DFT results

BiSbSe2Te in P3m1, on the lattice of InSbSe2Te
functional: HSE06+D3(BJ)
calculated smallest direct gap: 0.587 eV
measured: unstrained BiSbSe2Te (tetradymite solid solution, R-3m): band gap 0.3 eV (77 K, scanning tunneling spectroscopy)

Al8N3As4Sb in P3m1, on the lattice of Ga8N3As4Sb
functional: TM
calculated energy gap: 0.00 eV

rubidium cerium yttrium sulfide Rb3CeY2S6 in C2/m
functional: r2SCAN+rVV10
nearest-neighbour Y–S distance: 2.77 Å
nearest-neighbour Ce–S distance: 2.86 Å
nearest-neighbour Rb–S distance: 3.27 Å

indium gallium aluminum arsenide In3GaAl4As8 in Pm, In_Al^0 (site 2 of 4), 32-atom cell, from the pure elements
functional: optB88-vdW
remark: doubtful: it includes the strain energy of another functional's geometry
ΔE_f: 0.99 eV

cesium lead ytterbium chloride Cs2PbYbCl6 in Fm-3m
functional: r2SCAN+rVV10
Bader partial charge averaged over Cs sites: 0.89 e
Bader partial charge averaged over Pb sites: 1.30 e
Bader partial charge averaged over Yb sites: 1.61 e
Bader partial charge averaged over Cl sites: -0.78 e

sodium lithium bismuth sulfide NaLi2Bi3S6 in C2/m
functional: r2SCAN
magnitude of C_Q(Li): 0.026 MHz
highest ν_NQR(Li): 0.014 MHz

titanium tantalum niobium nitride Ti26Ta3Nb3N32 in R3m, species: N2
functional: r2SCAN
N2 release energy: 4.64 eV per molecule
relative mass loss Δm/m_0 for the first N2 release step: 1.8 %

calcium titanium tantalum oxide Ca2TiTaO6 in P21/m
functional: r2SCAN+U
V/N: 11.9 Å^3/atom

SrPt2ZnIn intermetallic in I-4m2, In_Sr^0, 25-atom cell, from the pure elements
functional: PBEsol
ΔE_f: 1.88 eV

Pm-3m TlBr(110) on Fd-3m Ge(110), fit 2
functional: r2SCAN+rVV10
ideal work of separation: 0.642 J/m²
shortest interatomic distance across the interface: 2.47 Å
interfacial dipole energy: -0.244 eV

Zr2RuZn intermetallic in P4/mmm
functional: r2SCAN
C_abs/V of a small sphere in water (400–700 nm): 13 μm²/μm³
C_abs/V of a small sphere in water (700–1350 nm): 3.8 μm²/μm³

Ba2Ag3GaSn4 intermetallic in P-4m2
functional: r2SCAN
V/N: 26.7 Å^3/atom

calcium gold silicide CaAuSi in P-6m2
functional: r2SCAN
formation energy per atom: -0.71 eV/atom

strontium yttrium chromium nitride SrY2CrN4 in Cmcm
functional: r2SCAN
V_zz(Sr): 4.39 ×10²¹ V/m²
EFG asymmetry (Sr): 0.92
magnitude of C_Q(Sr): 32.4 MHz
highest ν_NQR(Sr): 5.00 MHz
V_zz(Y): 3.08 ×10²¹ V/m²
EFG asymmetry (Y): 0.35

magnesium titanium iridium boride MgTi2Ir5B2 in P4/mbm, iridium-193 Mössbauer spectra
functional: r2SCAN
site-averaged isomer shift δ_IS (rel. to Ir metal): 0.05 mm/s

strontium yttrium oxide Sr2Y2O5 in P4/mmm
functional: LDA
remark: doubtful: it includes the strain energy of another functional's geometry
formation energy per atom: -3.33 eV/atom

MnCr2AsO8 in Cmmm
functional: r2SCAN+U
nearest-neighbour As–O distance: 1.83 Å
nearest-neighbour Mn–O distance: 1.87 Å
nearest-neighbour Cr–O distance: 1.89 Å

strontium manganese iron oxide Sr3MnFeO7 in Cmcm
functional: r2SCAN+rVV10
remark: not the ground state
net spin moment: 0.58 μB per atom

LaTaSbO in P4/nmm
functional: PBEsol
formation energy per atom: -1.70 eV/atom

barium zirconium phosphide BaZrP2 in R-3m, Li_i^0, 28-atom cell
functional: r2SCAN
max. displacement of host atoms: 0.194 Å

RbSe2IO8 in C2/m
functional: r2SCAN
V_zz(Rb): 4.33 ×10²¹ V/m²
EFG asymmetry (Rb): 0.26
magnitude of C_Q(Rb): 14.0 MHz
highest ν_NQR(Rb): 7.07 MHz
V_zz(Se): -10.9 ×10²¹ V/m²
EFG asymmetry (Se): 0.41

ZrBi2 intermetallic in I4/mcm
functional: r2SCAN+rVV10
calculated band gap with SOC: 0.00 eV

dzharkenite (FeSe2), N_Se
functional: r2SCAN with HSE06 band edges
number of unpaired spins in charge state +2: 3
number of unpaired spins in charge state 0: 1
number of unpaired spins in charge state -1: 0.00

MgHfTi in P4/nmm
functional: r2SCAN
worst-axis ρ_0λ: 75.1 ×10⁻¹⁶ Ω m²

ZrPt5 intermetallic in Cmmm
functional: r2SCAN
elastic stiffness C44: 90.3 GPa
elastic stiffness C55: 117 GPa
elastic stiffness C66: 110 GPa

C15H16F3NO4 in P-1
functional: r2SCAN+rVV10
valence-band separation E_v1 − E_v2: 0.13 eV

HfRhPtIn in I-4m2
functional: PET-OMat-S (machine-learned potential)
lowest q = 0 optical phonon frequency ν_opt (minus sign if imaginary): 97.75 cm-1

ZrBi3 in Cmcm
functional: r2SCAN+rVV10
Fermi-level density of states: 0.44 per eV per atom

Ba2MgInAl6 in C222
functional: rev-vdW-DF2
mean density of states in a window of roughly ±0.4 eV centred on E_F: 0.295 states/eV per atom

amorphous Si31As24Se45
functional: r2SCAN+rVV10
remark: a learned potential made the glass; its conductivities tend to be high
minimum thermal conductivity κ_min at 300 K from the Cahill model: 0.33 W m-1 K-1
glass-limit thermal conductivity from Cahill's formula for T ≫ Θ_D: 0.34 W m-1 K-1
longitudinal speed of sound: 2.71 km/s
transverse acoustic velocity: 1.51 km/s

Sr2AuGa7 intermetallic in P4mm
functional: r2SCAN
real permittivity ε′ at 633 nm: -3.1
ε_2 at 633 nm: 24

barium strontium palladium silicide BaSrPdSi3 in Fmmm
functional: r2SCAN
magnitude of C_Q(Sr): 23.5 MHz
highest ν_NQR(Sr): 3.92 MHz
V_zz(Pd): 16.6 ×10²¹ V/m²
EFG asymmetry (Pd): 0.06
magnitude of C_Q(Pd): 266 MHz
highest ν_NQR(Pd): 79.6 MHz